DFT results

HSE06 hybrid DFT predicts that In<sub>5</sub>SnAsP<sub>2</sub>Te (space group P1) (remark: doubtful: it includes the strain energy of another functional's geometry) has a heat of formation of -0.26 eV atom⁻¹.

r2SCAN+rVV10 with HSE06 band edges gives a Te antisite on the Hg site (TeHg) in HgCd<sub>7</sub>Te<sub>8</sub> (space group F-43m) (in the growth that favours it most) (remark: further charges may be stable) an E<sub>form</sub> at the VBM (q = +2) of 0.87 eV, an E<sub>form</sub> at the VBM (q = +1) of 1.04 eV and an E<sub>form</sub> at the VBM (q = 0) of 1.44 eV.

r2SCAN meta-GGA predicts that stannite CZSiS has a K/μ of 2.29, a longitudinal acoustic velocity of 5.88 km/s, a transverse elastic wave velocity v<sub>t</sub> of 3.09 km/s, a mean acoustic wave velocity of 3.45 km/s, a θ<sub>Debye</sub> of 393 K and an amorphous limit of the lattice thermal conductivity of 0.98 W m⁻¹ K⁻¹.

r2SCAN+rVV10 gives Ni<sub>3</sub>P<sub>2</sub>Se<sub>8</sub> (space group P-3m1) (at 300 K) an a-axis phonon thermal conductivity κ<sub>ph</sub> of 1.9 W m⁻¹ K⁻¹, a κ<sub>L</sub> along b of 1.9 W m⁻¹ K⁻¹ and a LTC along the c-axis of 1.4 W m⁻¹ K⁻¹.

DFT-LDA gives SnPt2S2Te2Se2 (space group Cm) (remark: doubtful: it includes the strain energy of another functional's geometry) a heat of formation of -0.41 eV atom⁻¹.

r2SCAN with HSE06 band edges predicts that interstitial H (H<sub>i</sub>) in Li<sub>2</sub>Pt(IO<sub>3</sub>)<sub>6</sub> (space group P3) (remark: further charges may be stable) has an emission bandwidth at room temperature for hole capture by a center of charge 0 of 0.64 eV.

r2SCAN meta-GGA gives Ni6Rh5Pt (space group Immm) a Ni–Rh nearest-neighbor distance of 2.57 Å and a Ni–Pt nearest-neighbor distance of 2.60 Å.

r2SCAN meta-GGA gives LaAuS2 (space group Pbcm) an effective hole mass parallel to a of 0.53 mₑ, an effective mass of holes in the c direction of 1.6 mₑ and a hole effective mass along the b axis of 2.6 mₑ.

r2SCAN meta-GGA predicts that Sc2CSb (space group R-3m) has a density of states at the Fermi level with spin-orbit coupling of 0.27 per eV per atom.

r2SCAN meta-GGA predicts that Th<sub>4</sub>PaO<sub>10</sub> (space group I4/m) has an electron band mass of 3.60 mₑ.

Boltzmann equation in r2SCAN gives MgZn2O3 (space group Imm2) (temperature: 300) an average κ<sub>L</sub> at room temperature (BTE, r2SCAN) of 34.11 W m⁻¹ K⁻¹, a lowest directional κ<sub>L</sub> at room temperature (r2SCAN) of 30.2 W m⁻¹ K⁻¹, a κ<sub>L</sub>,max/κ<sub>L</sub>,min at room temperature (r2SCAN, BTE) of 1.29, a mean relative phonon linewidth at room temperature (BTE, r2SCAN) of 0.96 % and a ratio of coherence conductivity κ<sub>c</sub> to total lattice thermal conductivity κ<sub>L</sub> at room temperature (BTE with the r2SCAN functional) of 0.85 %.

BEEF-vdW predicts that Mn<sub>3</sub>Fe<sub>2</sub>Co<sub>2</sub> (space group R3m) (remark: doubtful: it includes the strain energy of another functional's geometry) has a heat of formation of 0.16 eV atom⁻¹.

r2SCAN+rVV10 and r2SCAN gives ZrTiS<sub>6</sub> (space group Pm) a vibrational frequency with the highest IR intensity of 256 cm^-1, an absolute infrared intensity of the most intense band of 1497 km/mol, a total infrared intensity of 2389 km/mol and a frequency of the highest polar LO mode of 575 cm^-1.

HSE06 hybrid DFT gives interstitial H in CsPbAsO4 (space group P21/m) (remark: further charges may be stable) an ε(1+/1−) − E<sub>v</sub> of 3.32 eV and an E<sub>c</sub> − ε(1+/1−) of 1.41 eV.

r2SCAN meta-GGA gives BaMg<sub>2</sub>Al<sub>2</sub>N<sub>4</sub> (space group Cm) an Al–N nearest-neighbor distance of 1.89 Å, a Mg–N nearest-neighbor distance of 2.03 Å and a Ba–N nearest-neighbor distance of 2.79 Å.

mBEEF predicts that an isolated sheet of C<sub>3</sub>NH<sub>5</sub>Br has an ionisation energy of 7.15 eV.

r2SCAN+U predicts that K2CdFeO4 (space group I-4) has a Fe–O nearest-neighbor distance of 1.80 Å, a Cd–O nearest-neighbor distance of 2.18 Å and a K–O nearest-neighbor distance of 2.67 Å.

r2SCAN with spin–orbit coupling predicts that holes in NdAuGe (space group P63mc) (remark: The undoped crystal's own electrons and holes change the coefficient by 10 μV/K or more up to 10²⁰ per cm³ at 300 K, up to 10²¹ at 600 K and up to 10²¹ at 900 K, and the second set's often at heavier doping and lower temperature too. Those values, of which some even have their sign reversed, hang on the overlap, and on giving electrons and holes the same relaxation time. r2SCAN can close a real gap) has a maximum S²σ/τ at room temperature of 0.36 ×10¹⁰ W/(m K² s), a maximum S²σ/τ at 600 K of 0.54 ×10¹⁰ W/(m K² s) and a maximum S²σ/τ at 900 K of 0.56 ×10¹⁰ W/(m K² s).

r2SCAN+U+rVV10 shifted to the HSE06 gap gives NiSO<sub>4</sub> (nickel sulphate) (space group P2<sub>1</sub>/m) a long-wavelength limit of the optical refractive index n<sub>∞</sub> of 1.72, an ion-clamped dielectric constant of 2.94, a n(589 nm) of 1.73, a long-wavelength Δn of 0.124, a Δn(589 nm) of 0.134 and an Abbe coefficient of 54. Experiment gives NiSO4 (Cmcm) a refractive index of 1.723 (powder, at 589 nm, greatest principal value, grain immersion in white light).

r2SCAN+rVV10 with HSE06 band edges predicts that the Cu (110) (Fm-3m)/IrF<sub>3</sub> (01-12) (R-3c) interface, lattice match 3 (remark: this method failed a lab check: a barrier's change between two metals on one substrate) has a Schottky barrier to the conduction band of 2.34 eV and a Schottky barrier to the valence band of 0.890 eV.

r2SCAN meta-GGA predicts that Mg<sub>2</sub>ZnO<sub>3</sub> (space group P-3m1) has a K<sub>0</sub> of 175 GPa.

r2SCAN+rVV10 gives an Ir (001)/Li<sub>2</sub>CO<sub>3</sub> (001) stack an interfacial distance of 2.37 Å.

HSE06 with r2SCAN's spin-orbit shift gives PtSe2 on MoO3 (remark: unreliable, as it has next to no gap) a calculated E<sub>g</sub>(bottom layer) of 3.04 eV and a calculated E<sub>g</sub>(top layer) of 1.74 eV.

r2SCAN meta-GGA gives Ti3WN6 (space group Cmc21) a volume per atom of 11.0 A^3/atom.